Q: What does r²SCAN, harmonic, at constant volume give for AgGaS2 in R-3m?
A: The Cv (r2SCAN, harmonic, T = 298 K) is 93.6 J/(mol K).
Experiment gives AgGaS2 (I-42d) a heat capacity of 97.6 J/(mol K) (292 K).

Q: What does DFT (r2SCAN) give for tetragonal ZrTi2V in P4/mmm?
A: The convex hull distance ΔE_hull is 32 meV per atom, the E_coh is 4.91 eV/atom, the DOS at EF is 1.05 per eV per atom, the unenhanced Sommerfeld coefficient γ is 9.92 mJ/(mol K²) and the calculated density is 5.41 g cm⁻³.

Task: estimate the DFT (r2SCAN) result for orthorhombic Nb3Rh4Zn in Pmma.
Answer: convex hull distance ΔE_hull 59 meV per atom, E_coh 5.78 eV/atom, DOS at EF 0.57 per eV per atom, unenhanced Sommerfeld coefficient γ 10.72 mJ/(mol K²) and calculated density 10.37 g cm⁻³

Task: estimate the DFT (r2SCAN) result for monoclinic NaMgHg2F8 in C2/m.
Answer: convex hull distance ΔE_hull 65 meV per atom, E_coh 3.15 eV/atom, DOS at EF 0.30 per eV per atom, unenhanced Sommerfeld coefficient γ 8.4 mJ/(mol K²), calculated density 5.80 g cm⁻³ and spin-orbit-corrected formation energy per atom -2.250 eV/atom

Q: What does PBEsol+DMFT give for tetragonal LaCoP in I41md (keeping the LaRhP lattice)?
A: The Sommerfeld coefficient is 13.341 mJ/(mol K²).

Task: estimate the DFT (r2SCAN) result for monoclinic Ga2S3 in Cc.
Answer: bulk modulus K at T = 0 K 35 GPa, bulk modulus K at T = 300 K 34 GPa, isobaric heat capacity at 300 K 111.0 J/(mol K) and specific heat capacity at 300 K 0.472 J/(g K)
In experiments on Ga2S3 (Cc), the bulk modulus is 47 GPa (powder, high-pressure X-ray diffraction) and the heat capacity is 112.6 J/(mol K) (monoclinic ordered metal-deficient zinc blende, powder, 298 K, Tian-Calvet and relaxation calorimetry).

Q: What does DFT (r2SCAN) give for trigonal BiPtTeO6 in P-31c?
A: The convex hull distance ΔE_hull is 106 meV per atom, the E_coh is 3.95 eV/atom, the DOS at EF is 0.20 per eV per atom, the unenhanced Sommerfeld coefficient γ is 4.14 mJ/(mol K²), the calculated density is 8.41 g cm⁻³ and the spin-orbit-corrected formation energy per atom is -0.876 eV/atom.

Q: What does DFT (r2SCAN) give for La2MgAu4Si3 in P-4m2?
A: The convex hull distance ΔE_hull is 38 meV per atom, the E_coh is 4.45 eV/atom, the DOS at EF is 0.35 per eV per atom, the unenhanced Sommerfeld coefficient γ is 8.2 mJ/(mol K²), the calculated density is 9.62 g cm⁻³ and the spin-orbit-corrected formation energy per atom is -0.752 eV/atom.

Q: What does DFT (r2SCAN) give for tetragonal Y2MgSn9 in P4/mmm?
A: The convex hull distance ΔE_hull is 116 meV per atom, the E_coh is 3.51 eV/atom, the DOS at EF is 0.44 per eV per atom, the unenhanced Sommerfeld coefficient γ is 12.5 mJ/(mol K²), the calculated density is 6.82 g cm⁻³ and the spin-orbit-corrected formation energy per atom is -0.234 eV/atom.

Task: estimate the r²SCAN, harmonic, at constant volume result for tetragonal ordered ScGa0.5Al2.5 in P4/mmm (element: Ga).
Answer: Cv (r2SCAN, harmonic, T = 298 K) 89.2 J/(mol K)

Q: What does DFT (r2SCAN) give for hexagonal HfZr2 in P-62m?
A: The convex hull distance ΔE_hull is 41 meV per atom, the E_coh is 5.90 eV/atom, the DOS at EF is 0.72 per eV per atom, the unenhanced Sommerfeld coefficient γ is 5.13 mJ/(mol K²), the calculated density is 8.64 g cm⁻³ and the spin-orbit-corrected formation energy per atom is 0.009 eV/atom.

Q: What does DFT (r2SCAN) give for monoclinic HfTi3Bi in C2/m?
A: The convex hull distance ΔE_hull is 6 meV per atom, the E_coh is 4.69 eV/atom, the DOS at EF is 0.48 per eV per atom, the unenhanced Sommerfeld coefficient γ is 5.65 mJ/(mol K²), the calculated density is 8.73 g cm⁻³ and the spin-orbit-corrected formation energy per atom is -0.130 eV/atom.

Task: estimate the PBEsol+DMFT result for trigonal Y2Pt3PdSn2 in P3m1.
Answer: Sommerfeld coefficient 8.392 mJ/(mol K²)

Task: estimate the DFT (r2SCAN) result for garnet Li3Nd3W2O12.
Answer: vibrational entropy at 50 K 26 J/(mol K), vibrational entropy at 100 K 90 J/(mol K), vibrational entropy at 200 K 238 J/(mol K), vibrational entropy at 298 K 370 J/(mol K), vibrational entropy at 600 K 666 J/(mol K) and vibrational entropy at 1000 K 908 J/(mol K)

Task: estimate the PBEsol+DMFT result for tetragonal Nb2Si in I4/mcm.
Answer: Sommerfeld coefficient 4.899 mJ/(mol K²)

Task: estimate the DFT (r2SCAN) result for tetragonal Y2PdAg in P4/mmm.
Answer: convex hull distance ΔE_hull 22 meV per atom, E_coh 4.40 eV/atom, DOS at EF 0.71 per eV per atom, unenhanced Sommerfeld coefficient γ 6.72 mJ/(mol K²) and calculated density 7.20 g cm⁻³

Q: What does r²SCAN+rVV10 give for a-(HfO2)0.57(SiO2)0.35(MgO)0.08 (remark: a learned potential made the glass)?
A: The vibrational entropy at 300 K is 2.15 k_B per atom and the zero point energy EZP is 80.9 meV per atom.

Q: What does DFT (r2SCAN) give for rhombohedral Ba6Re2ON6 in R-3?
A: The CV,m at 50 K is 134 J/(mol K), the CV,m at 100 K is 232 J/(mol K), the CV,m at 200 K is 300 J/(mol K), the CV,m at 298 K is 327 J/(mol K), the CV,m at 600 K is 358 J/(mol K) and the CV,m at 1000 K is 368 J/(mol K).

Q: What does DFT (r2SCAN) give for tetragonal Y2GaGe2 in P4/mbm?
A: The convex hull distance ΔE_hull is 50 meV per atom, the E_coh is 4.56 eV/atom, the DOS at EF is 0.41 per eV per atom, the unenhanced Sommerfeld coefficient γ is 4.85 mJ/(mol K²) and the calculated density is 6.01 g cm⁻³.

Q: What does DFT (r2SCAN) give for Ta12O29 in C2/m?
A: The convex hull distance ΔE_hull is 19 meV per atom, the E_coh is 7.38 eV/atom, the DOS at EF is 0.22 per eV per atom, the unenhanced Sommerfeld coefficient γ is 20.9 mJ/(mol K²), the calculated density is 7.65 g cm⁻³ and the spin-orbit-corrected formation energy per atom is -3.037 eV/atom.

Q: What does r²SCAN+U give for fresnoite-type K2V3O8?
A: The vibrational entropy at 50 K is 43 J/(mol K), the vibrational entropy at 100 K is 110 J/(mol K), the vibrational entropy at 200 K is 228 J/(mol K), the vibrational entropy at 298 K is 317 J/(mol K), the vibrational entropy at 600 K is 507 J/(mol K) and the vibrational entropy at 1000 K is 663 J/(mol K).

Task: estimate the DFT (r2SCAN) result for monoclinic Tb6Dy3Tm2Th in C2/m.
Answer: DOS at EF 1.18 per eV per atom, unenhanced Sommerfeld coefficient γ 33.4 mJ/(mol K²), calculated density 8.77 g cm⁻³ and non-4f contribution to the total magnetic moment 0.00 μB per formula unit

Q: What does DFT (r2SCAN) give for tetragonal ZrVSn in I4/mmm?
A: The convex hull distance ΔE_hull is 53 meV per atom, the E_coh is 4.94 eV/atom, the DOS at EF is 0.36 per eV per atom, the unenhanced Sommerfeld coefficient γ is 2.55 mJ/(mol K²), the calculated density is 7.14 g cm⁻³ and the spin-orbit-corrected formation energy per atom is -0.399 eV/atom.

Task: estimate the r²SCAN+rVV10 result for Ba4As2Se in Fd-3m.
Answer: vibrational entropy at 50 K 70.7 J/(mol K), vibrational entropy at 100 K 158.2 J/(mol K), vibrational entropy at 200 K 268.8 J/(mol K), vibrational entropy at 298 K 336.7 J/(mol K), vibrational entropy at 600 K 457.1 J/(mol K) and vibrational entropy at 1000 K 546.0 J/(mol K)